Simulation summary

compound & symmetry & system & experimental value & method & remark & result \\
\hline
orthorhombic K$_{2}$LiGaAs$_{2}$ & Cmce & - & - & r2SCAN & - & electron density of states mass 0.18 m_e; effective density of conduction states at 300 K 1.9e+18 per cm³; distance to the next conduction band 0.14 eV; hole mass 0.76 m_e; hole density of states mass 1.4 m_e; effective density of valence states at 300 K 4.4e+19 per cm³ \\
orthorhombic BaCu$_{2}$O$_{4}$ & Cmmm & - & - & r2SCAN+U & - & bulk modulus 69 GPa \\
orthorhombic Sr$_{2}$Hg & Pnma & - & - & r2SCAN & - & volume 38.4 Å³ per atom \\
hexagonal HoCuPb & P6$_{3}$/mmc & - & - & r2SCAN & - & nearest neighbours (Cu–Pb) 2.62 Å; nearest neighbours (Ho–Cu) 3.21 Å \\
Al0.6875Ga0.3125As/Ge on Ge(110) & - & - & - & HSE06+SOC & - & hole barrier from the first layer into the second -1.043 eV; calculated first layer's gap 1.948 eV; calculated second layer's gap 0.716 eV \\
8H-SiC & P6$_{3}$mc & - & SiC (8-layer polytype, P63mc): size of the birefringence 0.0377 (doped, at 584 nm, interference fringes in a prism); SiC (phase not stated): electronic permittivity 6.7 (approximate); SiC (α, P63mc): refractive index 2.63 & r2SCAN & - & lowest optical phonon at the zone centre (negative if imaginary) 114.9 cm⁻¹; mean electronic relative permittivity 6.592; long-wavelength refractive index (mean over directions) 2.568; birefringence (extraordinary less ordinary index) 0.031 \\
cubic CrRh$_{3}$ & Pm$\bar{3}$m & +2% biaxial strain in the (001) plane & - & PBEsol & - & magnetic moment 0.29 μB per atom \\
orthorhombic Sr$_{2}$YCu$_{2}$MnO$_{7}$ & Ima2 & - & - & r2SCAN+U & - & nearest neighbours (Mn–O) 1.86 Å; nearest neighbours (Cu–O) 1.91 Å; nearest neighbours (Y–O) 2.38 Å; nearest neighbours (Sr–O) 2.46 Å \\
Mo$_{3}$Sc in contact with amorphous ZrO$_{2}$ & - & - & - & r2SCAN & a learned potential made the glass & work function of the parted electrode 3.29 eV; unrelaxed work of separation 3.71 J/m² \\
melt-quenched amorphous La$_{20}$Al$_{20}$O$_{60}$ & - & Al-site Fe & - & HSE06 & this method missed its lab check; a learned potential made the glass; only 3 of 6 sites gave a value; often inside a band & standard deviation over sites of the vertical level above valence band (charge 0 to +1) 0.11 eV \\
monoclinic As$_{2}$Te$_{3}$(001)/cubic MnSe(100) & - & - & - & r2SCAN+rVV10 & - & work of separation 0.44 J/m²; shortest distance across 2.80 Å; interface dipole -0.17 eV \\
orthorhombic Ag$_{3}$VSe$_{4}$ & Pmn2$_{1}$ & - & - & r2SCAN+rVV10 & - & energy above hull 59 meV/atom; cohesive energy 3.49 eV/atom; density 5.80 g/cm³ \\
chalcopyrite ZnSiAs$_{2}$ & I$\bar{4}$2d & - & electronic permittivity 10.308 (in the basal plane) & HSEsol & - & electronic permittivity 10.31; lowest optical vibration at Γ 79 cm⁻¹; highest vibration at Γ, with the longitudinal shift 425 cm⁻¹ \\
wurtzite BeO & - & Cl diffusing interstitially, charge state -1 & - & HSE06 & this method missed its lab check & migration barrier (in all three dimensions) 2.00 eV \\
rhombohedral La$_{6}$IrO$_{12}$ & R$\bar{3}$ & - & - & r2SCAN & - & electron effective mass 37.00 electron masses \\
LiAsSe2 & Cc & As vacancy & - & HSE06 & - & transition level above valence band (+1/-1) 0.67 eV; transition level below conduction band (+1/-1) 0.62 eV \\
rhombohedral Na$_{4}$ScPu$_{3}$S$_{8}$ & R$\bar{3}$m & - & - & r2SCAN & - & site moments (Sc) 0.04 μB; site moments (Pu) 4.72 μB \\
tetragonal Cd$_{4}$Te$_{2}$SeS & I$\bar{4}$2m & S vacancy, in the growth that favours it most & - & r2SCAN+rVV10 with HSE06 band edges & further charges may be stable & formation energy with Fermi level at valence band top (charge +2) -0.32 eV; formation energy with Fermi level at valence band top (charge +1) 0.93 eV; formation energy with Fermi level at valence band top (charge 0) 1.30 eV \\
hexagonal Mo$_{2}$Ru$_{3}$Ni & P$\bar{6}$m2 & - & - & HSE06 & - & lowest optical phonon at the zone centre (negative if imaginary) 55.92 cm⁻¹ \\
ZnSc2(SeO3)4 & Pc & - & - & r2SCAN & - & mean Bader basin volume (Zn) 11.1 Å³; mean Bader basin volume (Sc) 8.5 Å³; mean Bader basin volume (Se) 16.3 Å³; mean Bader basin volume (O) 16.2 Å³ \\
rhombohedral Ba$_{3}$Sc$_{4}$O$_{9}$ & R$\bar{3}$ & -2% biaxial strain in the (0001) plane & - & HSE06 & doubtful: the cell's symmetry or starting geometry may have kept it from a lower structure & calculated smallest direct gap 5.284 eV \\
monoclinic CdZn$_{4}$Se$_{2}$Te$_{3}$ (010) & Cm & 4.2 Å film & - & HSE06 & - & calculated smallest direct gap 3.121 eV \\
tetragonal Ti$_{2}$Ni$_{2}$Ga & P4/mbm & neutral Ni vacancy, 30-atom cell & - & HSE06 & - & density of states within about 0.4 eV of the Fermi level 0.437 states/eV per atom \\
orthorhombic Cu$_{2}$CdSiSe$_{4}$ & Pmn2$_{1}$ & - & - & HSE06 & - & calculated band gap 1.57 eV \\